First-principles data

At the DFT-r2SCAN level, TaVMo (space group P4/nmm) shows a 5d-projected electron count per Ta site in the occupied bands of 4.0, an occupied Ta 5d band centre relative to E_F of -2.07 eV, a 3d-projected electron count per V site in the occupied bands of 3.9, an occupied V 3d band centre relative to E_F of -1.38 eV, a 4d-projected electron count per Mo site in the occupied bands of 5.4 and an occupied Mo 4d band centre relative to E_F of -2.06 eV.

At the r2SCAN+U level, RaCo2(PO4)2 (space group R-3) shows a zz component of the P electric-field-gradient tensor in its principal axis system of -2.48 ×10²¹ V/m² and a quadrupole asymmetry parameter for phosphorus of 0.00.

At the DFT-HSE06 level, Bi₂MgF₁₂ (space group P1̄, triclinic) shows a computed energy gap of 4.59 eV.

According to DFT (LDA), RbCa₄P₂As (space group P4/mmm, tetragonal) has a frequency of the lowest Γ-point optical mode (negative values denote imaginary frequencies) of -28.59 1/cm.

At the HSE06+SOC level, p-type carriers in SnSe₂ (tin(IV) selenide) (space group Fd3̄m, cubic) shows a Seebeck coefficient α for a doping density of 1e+18/cm³ at 600 K of 769 μV/K, a Seebeck coefficient α for a doping density of 1e+19/cm³ at 600 K of 574 μV/K, a Seebeck coefficient α for a doping density of 1e+20/cm³ at 600 K of 375 μV/K and a Seebeck coefficient α for a doping density of 1e+21/cm³ at 600 K of 177 μV/K.

According to PET-OMat-S (machine-learned potential), Rh₄AuPb₃ (space group P4/mmm, tetragonal) has a ΔH_f of 0.09 eV/atom.

According to DFT-r2SCAN, LaCoRuP2 (space group I-4m2) has a density of states at the Fermi level of 0.37 per eV per atom.

At the r2SCAN+rVV10 level, C₆H₇NO₃S (space group Pca2₁, orthorhombic) shows a cell volume per atom of 10.3 Å^3/atom. When it is measured, the volume is 10.55 Å³/atom (120 K, diffraction).

At the DFT-r2SCAN level, Zr(PO4)F (space group C2/c) shows a m_e* (16° from c*) of 1.4 m_0, an electron effective mass along a direction 16° from [100] of 1.7 m_0 and an electron effective mass along b of 11 m_0.

According to DFT-r2SCAN, LiTlSiF6 (space group P312) has a Bader volume averaged over Li sites of 3.0 Å3, a Bader volume averaged over Tl sites of 32.1 Å3, a Bader volume averaged over Si sites of 2.3 Å3 and a Bader volume averaged over F sites of 14.8 Å3.

At the r2SCAN+D3(BJ)-ATM level, the Se_O defect (4-fold site) in LuTaO₄ (lutetium orthotantalate) (space group P2/c, monoclinic) (1-in-16 replacement) shows an energy of substitution of 5.74 eV.

At the r2SCAN+rVV10 level, the KTaO₃(100) (Pm3̄m)/BaTiO₃(100) (P4mm) interface shows a work of separation per unit area of 1.18 J/m^2, a shortest nearest-neighbour distance across the interface of 2.00 Å and an interface dipole potential step ΔV of -2.67 eV.

According to dielectric-dependent PBE0, amorphous MgZrO3 on GaN (remark: a learned potential made the glass) has a computed band gap of the dielectric of 5.963 eV.

According to r2SCAN+rVV10 with HSE06 band edges, Pm-3m SrZrO3(110) on Pbcn MgTe2O5(001) has a valence band offset E_v(SrZrO₃) − E_v(MgTe₂O₅) of -1.94 eV and a conduction band offset E_c(SrZrO₃) − E_c(MgTe₂O₅) of -0.358 eV.

According to rSCAN, ScTi2PtN (space group I4/mcm) has a cell volume per atom of 14.5 Å^3/atom.

According to DFT-r2SCAN, Y₃RhPt₂ZnSn₂ (space group Amm2, orthorhombic) has an absorptive part ε_2 of the interband dielectric function averaged from 800 to 2500 nm of 23.

At the rev-vdW-DF2 level, Y₄Te₃Se₅ (space group Fmm2, orthorhombic) (remark: doubtful: it includes the strain energy of another functional's geometry) shows a ΔH_f of -1.46 eV/atom.

At the DFT-HSE06 level, IrIn₂ (space group C2/m, monoclinic) (remark: without LO-TO splitting) shows a maximum zone-center phonon frequency (no LO-TO splitting) of 186 1/cm.

At the r2SCAN+rVV10 level, SbTeI (space group C2/m) (at 300 K) shows a phonon thermal conductivity along the a axis of 0.46 W/m·K, a lattice thermal conductivity κ_l in the b direction of 2.3 W/m·K and a lattice part of the thermal conductivity along c of 0.58 W/m·K.

At the r2SCAN+rVV10 level, the Ca₂PI(101̄4) (R3̄m)/CuInSe₂(110) (I4̄2d) interface shows a work of separation per unit area of 0.771 J/m^2, a shortest nearest-neighbour distance across the interface of 2.20 Å and an interface dipole potential step ΔV of -1.47 eV.

At the DFT-r2SCAN level, AgCo₅S₈ (space group F4̄3m, cubic) shows a magnetization M of 0.14 μB/atom.

According to DFT-HSE06, the (10-10) surface of Ca2Ag6Zn (space group P-3m1) (10.1 Å film) (remark: doubtful: it includes the strain energy of another functional's geometry) has a surface energy of 0.74 J/m^2.

At the r2SCAN+rVV10 with HSE06 band edges level, Sn on In's site in In2AsP (space group I-42d) (in the growth that favours it most) shows a formation energy with the Fermi level at midgap of -0.14 eV.

At the DFT-PBEsol level, thallium indium sulfide-II shows a cell volume per atom of 23.4 Å^3/atom. Experimentally, it has a volume of 23.39 Å³/atom (diffraction).